Ca5Pa3N8 [R-3m, rhombohedral]; r2SCAN meta-GGA; energy above hull (E_hull): 43 meV per atom; E_coh per atom: 5.88 eV/atom; density of states at the Fermi energy: 0.47 per eV per atom; bare Sommerfeld coefficient: 17.6 mJ/(mol K²); mass density: 6.80 g/cc; formation energy per atom including spin-orbit coupling: -1.659 eV/atom
Ba6RhAg2Au [P21/c, monoclinic]; r2SCAN meta-GGA; energy above hull (E_hull): 23 meV per atom; E_coh per atom: 3.02 eV/atom; density of states at the Fermi energy: 0.65 per eV per atom; bare Sommerfeld coefficient: 15.3 mJ/(mol K²); mass density: 5.40 g/cc; formation energy per atom including spin-orbit coupling: -0.328 eV/atom
C8H20Cu3N2O14P4 [P-1, triclinic]; r²SCAN+rVV10; S_vib(50 K): 46 J/(mol K); S_vib(100 K): 148 J/(mol K); S_vib(200 K): 362 J/(mol K); S_vib(298 K): 551 J/(mol K); S_vib(600 K): 1035 J/(mol K); S_vib(1000 K): 1510 J/(mol K)
ZrMnGaC [P-6m2, hexagonal]; PBEsol+DMFT; linear specific heat coefficient γ: 15.976 mJ/(mol K²)
Sr11In3Al4 [Fm-3m, cubic]; r2SCAN meta-GGA; energy above hull (E_hull): 4 meV per atom; E_coh per atom: 2.63 eV/atom; density of states at the Fermi energy: 0.33 per eV per atom; bare Sommerfeld coefficient: 13.9 mJ/(mol K²); mass density: 3.48 g/cc
V6CN2 [P42/mnm]; r2SCAN meta-GGA; energy above hull (E_hull): 86 meV per atom; E_coh per atom: 5.86 eV/atom; density of states at the Fermi energy: 0.91 per eV per atom; bare Sommerfeld coefficient: 19.35 mJ/(mol K²); mass density: 5.96 g/cc
ordered Cd0.25Mg0.75O [Cmmm, orthorhombic]; DFT (PBEsol); lowest zone-center optical phonon frequency (negative if imaginary): 150.2 cm^-1; average electronic part of the relative permittivity: 3.862; mean linear expansion coefficient α at 300 K: 11.96 10⁻⁶/K; Gruneisen gamma at 300 K: 1.732; isobaric heat capacity Cp at T = 300 K: 40.78 J/(mol K); 298.15 K entropy: 36.32 J/(mol K)
FeNp2N3 [Immm, orthorhombic]; r2SCAN meta-GGA; energy above hull (E_hull): 32 meV per atom; E_coh per atom: 5.88 eV/atom; density of states at the Fermi energy: 0.60 per eV per atom; bare Sommerfeld coefficient: 8.46 mJ/(mol K²); mass density: 12.23 g/cc; formation energy per atom including spin-orbit coupling: -1.251 eV/atom
V5Al [Cmmm, orthorhombic]; PBEsol+DMFT; linear specific heat coefficient γ: 19.686 mJ/(mol K²)
PdGeSe3 [C2/m, monoclinic]; r²SCAN+rVV10; isochoric molar heat capacity at 50 K: 42.0 J/(mol K); isochoric molar heat capacity at 100 K: 79.5 J/(mol K); isochoric molar heat capacity at 200 K: 109.0 J/(mol K); isochoric molar heat capacity at 298 K: 117.0 J/(mol K); isochoric molar heat capacity at 600 K: 122.5 J/(mol K); isochoric molar heat capacity at 1000 K: 124.0 J/(mol K)
YAu2Zn6 [P4/mmm, tetragonal]; r2SCAN meta-GGA; energy above hull (E_hull): 55 meV per atom; E_coh per atom: 2.53 eV/atom; density of states at the Fermi energy: 0.35 per eV per atom; bare Sommerfeld coefficient: 7.47 mJ/(mol K²); mass density: 9.52 g/cc; formation energy per atom including spin-orbit coupling: -0.345 eV/atom
spinel MnFe2O4; r²SCAN+U; mean atomic volume Vat (T = 300 K): 11.20 Å³/atom; mass density at 300 K: 4.88 g/cc; static bulk modulus: 172 GPa; 0 K bulk modulus: 168 GPa; 300 K bulk modulus: 167 GPa; constant-pressure heat capacity at 300 K: 138.6 J/(mol K); vs measured: volume 10.96 Å³/atom (diffraction), density 4.969 g/cm³ (spinel, X-ray), bulk modulus 185 GPa (spinel), heat capacity 149.22 J/(mol K) (298 K)
MgV2Ga4 [I4/mmm, tetragonal]; PBEsol+DMFT; linear specific heat coefficient γ: 14.525 mJ/(mol K²)
Ti4NiAg [P4/mmm, tetragonal]; PBEsol+DMFT; linear specific heat coefficient γ: 13.206 mJ/(mol K²)
ZrMn2Ni9 [P4/mmm, tetragonal]; r2SCAN meta-GGA; energy above hull (E_hull): 37 meV per atom; E_coh per atom: 4.75 eV/atom; density of states at the Fermi energy: 0.53 per eV per atom; bare Sommerfeld coefficient: 15.0 mJ/(mol K²); mass density: 8.57 g/cc
FeAu4 [I4/mmm]; r2SCAN meta-GGA; energy above hull (E_hull): 31 meV per atom; E_coh per atom: 3.64 eV/atom; density of states at the Fermi energy: 0.42 per eV per atom; bare Sommerfeld coefficient: 5.00 mJ/(mol K²); mass density: 16.88 g/cc; formation energy per atom including spin-orbit coupling: 0.022 eV/atom